DFT results

Task: estimate the HSE06 + spin-orbit coupling result for holes in Sr3Ga4O9 (space group P-1) (remark: The holes are so heavy that they may hop rather than move in bands, which the calculation assumes).
Answer: S (900 K, doping 1e+18 cm⁻³) 831 μV/K, S (900 K, doping 1e+19 cm⁻³) 633 μV/K, S (900 K, doping 1e+20 cm⁻³) 435 μV/K and S (900 K, doping 1e+21 cm⁻³) 240 μV/K

Q: What does r2SCAN+rVV10 give for AgNiPS4 (space group Pna21)?
A: The maximum atomic magnetic moment μ_max is 1.30 μB, the saturation magnetization is 0.00 T and the ferromagnetic stabilization energy relative to the lowest competing magnetic order is -19 meV per magnetic atom.

Q: What does r2SCAN give for BaAgCr2O8 (space group P-1)?
A: The stiffness matrix element C11 is 76.2 GPa, the stiffness matrix element C12 is 39.1 GPa, the stiffness matrix element C13 is 32.1 GPa, the stiffness matrix element C22 is 56.3 GPa, the stiffness matrix element C23 is 34.7 GPa and the stiffness matrix element C33 is 126 GPa.

Task: estimate the r2SCAN result for Y3Ni3Zn8 (space group Immm).
Answer: orbital-resolved DOS at EF for Y 4d (eV⁻¹ per Y atom) 0.81, orbital-resolved DOS at EF for Ni 3d (eV⁻¹ per Ni atom) 0.47 and orbital-resolved DOS at EF for Zn 3d (eV⁻¹ per Zn atom) 0.011

Q: What does r2SCAN give for Y2Pt7Al12 (space group P-6)?
A: The lightness (L*) is 77, the color coordinate a* is 0.00, the b* coordinate in CIELAB colour space is 3 and the CIELAB chroma C* is 3.

Q: What does r2SCAN+rVV10 give for Hf4S5Se2Te (space group Cm) (remark: doubtful: the average over energy may be far from the value at the Fermi level itself, and can even change the other way)?
A: The average DOS within approximately ±0.4 eV of the Fermi level is 0.135 states/eV per atom.

Task: estimate the r2SCAN result for a random solid solution of FexMn1−xB4 (x = 0.25) (space group Pnnm).
Answer: ΔHf -0.2 eV/atom

Task: estimate the HSE06 + spin-orbit coupling result for holes in Y2BeO4 (space group Pnma).
Answer: peak τ-scaled power factor σS²/τ at 300 K 7.5 ×10¹⁰ W/(m K² s) and peak τ-scaled power factor σS²/τ at 900 K 20 ×10¹⁰ W/(m K² s)

Q: What does PBEsol give for PbZn3S3Te (space group P3m1)?
A: The ΔHf is -0.5 eV/atom.

Q: What does r2SCAN give for ScCuS2 (space group P-42_1m)?
A: The lowest optical phonon frequency at Γ (imaginary shown as negative) is 82.61 cm⁻¹.

Q: What does PBEsol give for ordered AlP0.5As0.5 (space group I-42d)?
A: The c13 is 60.21 GPa, the c33 is 117.9 GPa, the c44 is 55.55 GPa, the Poisson's ratio (Hill) is 0.272, the hardness (Vickers, empirical estimate) is 6.451 GPa and the vL (polycrystal) is 6.665 km s⁻¹.

Task: estimate the AMSET (r2SCAN's bands fitted to HSE06's, with spin-orbit coupling) result for Cs3Sb2Br9 (space group P-3m1) (temperature: 300, bands: hse06, carriers: holes, doping: 19).
Answer: p-type Seebeck coefficient S (10¹⁹ cm⁻³, 300 K, AMSET) 343 μV/K

Q: What does HSE06 give for a fluorine substitutional on oxygen in Ca4IrO6 (space group R-3c) (substitution level 1/24) (remark: doubtful: it includes the strain energy of another functional's geometry)?
A: The energy of substitution is -1.2 eV.

Q: What does HSE06 give for CdSeO4 (space group Pmn2_1) (lattice parameters set to MgSeO4 values)?
A: The computed band gap is 4.3 eV.

Task: estimate the r2SCAN result for Li2Mg3Ir2Al (space group P-4m2).
Answer: nearest-neighbour bond length d(Ir–Al) 2.63 Å, nearest-neighbour bond length d(Mg–Ir) 2.63 Å and nearest-neighbour bond length d(Li–Mg) 2.67 Å

Q: What does r2SCAN give for Mg3ZnIn2 (space group Ibam)?
A: The nearest-neighbour bond length d(Zn–In) is 2.83 Å and the nearest-neighbour bond length d(Mg–In) is 2.90 Å.

Q: What does r2SCAN give for Cu2Cr3NbS8 (space group P222_1)?
A: The B0 is 93 GPa.

Task: estimate the r2SCAN result for LuFe4B (space group P6/mmm).
Answer: B 2p orbital occupancy per atom 2.8 and centre of gravity of the occupied B 2p states with respect to the Fermi energy -3.99 eV

Task: estimate the r2SCAN result for Sc4Pd2AgAu (space group R-3m).
Answer: intraband plasma frequency 5.48 eV, RMS Fermi velocity 5.55 ×10⁵ m/s, λ × ρ0 9.68 ×10⁻¹⁶ Ω m², ωp,min 5.32 eV, ωp,max 5.56 eV and product of resistivity and electron mean free path along the most favourable axis 9.41 ×10⁻¹⁶ Ω m²

Task: estimate the r2SCAN+rVV10 result for AgIn5Se8 (space group P-42m) (absolute temperature 300 K).
Answer: median phonon MFP for thermal transport 22 nm, κ-weighted median phonon speed 1.4 km s⁻¹ and median phonon lifetime (heat-carrying modes) 15 ps

Q: What does r2SCAN+U on a learned potential's paths give for oxygen vacancy hopping in monoclinic LaVO3 (ion charge: -2, path: the easiest)?
A: The barrier height for migration is 0.52 eV.

Q: What does r2SCAN+rVV10 give for Ca6IrTe2 (space group P-62m)?
A: The EFG tensor eigenvalue Vzz for Te is -3.01 ×10²¹ V/m² and the electric field gradient asymmetry η at the tellurium nucleus is 0.00.

Q: What does r2SCAN+rVV10 give for CsLuS2 (space group P6_3/mmc) (absolute temperature 300 K)?
A: The lattice thermal conductivity (kL) is 4.4 W/(m·K), the lattice thermal conductivity without isotope scattering is 4.4 W/(m·K), the lattice thermal conductivity at a crystallite size of 100 nm is 3.0 W/(m·K), the lattice component of thermal diffusivity is 3.1 mm²/s, the heat capacity at constant volume (Cv) is 1.43 MJ/(m³ K) and the heat-capacity-weighted anharmonic phonon linewidth as a percentage of frequency is 1.6.

Q: What does r2SCAN+U shifted to the HSE06 gap give for Fe2SiO4 (space group R-3)?
A: The zero-frequency electronic refractive index is 1.93, the electronic part of the relative permittivity (εel) is 3.73, the refractive index n (λ = 589 nm) is 1.98, the constringence is 25, the photon energy hν at the 1 per micron onset of direct absorption is 3.22 eV and the computed optical absorption onset relative to Eg is 0.11 eV.
In the lab, Fe2SiO4 (Pnma) shows an electronic permittivity of 3.55 (along c, 295 K, oscillator fit to polarized infrared reflectance). In the lab, Fe2SiO4 (olivine, Pnma) shows a refractive index of 1.865 (at 589 nm, mean index).